Experiment gives HfGe (Pnma) a band gap of 0 eV (metallic, no gap). Within DFT-HSE06, HfGe (P63/mmc) is found to have a computed band-gap energy of 0.00 eV.
Gd$_{2}$Ti$_{2}$O$_{7}$ pyrochlore was studied in r2SCAN shifted to the HSE06 gap, where its direct-transition absorption onset at α = 10 × 10⁴ cm⁻¹ equals 4.74 eV, its α at 589 nm (direct transitions only) equals 0.00 per μm and its ideal solar cell efficiency η (thickness L = 0.5 μm, direct absorption) equals 0.0 %.
monoclinic calcium hafnium ruthenium oxide Ca2HfRuO6 (P2_1/c, No. 14) was studied in DFT-r2SCAN, where its Drude plasma frequency equals 0.42 eV, its rms Fermi velocity ⟨v_F²⟩^(1/2) equals 1.10 ×10⁵ m/s, its λ × ρ$_{0}$ equals 352 ×10⁻¹⁶ Ω m², its ω$_{p}$,min equals 0.39 eV, its max. plasma freq. equals 0.46 eV and its ρ × λ (best axis) equals 290 ×10⁻¹⁶ Ω m².
IrGe2 (Pnnm) was studied in DFT-r2SCAN, where its distance between the nearest iridium and germanium atoms equals 2.49 Å.
Ca2Zn3Al (P63/mmc) was studied in DFT-r2SCAN, where its shear modulus equals 44.0 GPa, its Young's modulus E equals 105 GPa, its ν equals 0.19, its calculated density equals 4.22 g cm⁻³, its bulk modulus of elasticity equals 56.4 GPa and its universal anisotropy index A^U equals 0.06.
Within r2SCAN+rVV10, Cu$_{3}$(TeO$_{3}$)$_{2}$Br$_{2}$ (C2/m) is found to have an E$_{exf}$ per unit area of 17.0 meV Å⁻², an E$_{exf}$ per atom of 38 meV/atom and a single-layer ionization energy (IE) of 6.02 eV.
Within DFT (LDA), CrFe$_{2}$Ni$_{9}$ (P4/mmm) is found to have an orbital magnetic moment of the most magnetic element of 0.063 Bohr magnetons, a VRH Poisson's ratio of 0.295, a longitudinal wave speed c$_{L}$ in a polycrystal of 6.650 km/s, a transverse sound velocity v$_{t}$ of the polycrystalline aggregate of 3.583 km/s and an elastic-constant Debye temperature T$_{D}$ of 548.1 K.
Within DFT-r2SCAN, Ag$_{2}$B (Immm) is found to have a volume of 14.6 Å3/atom.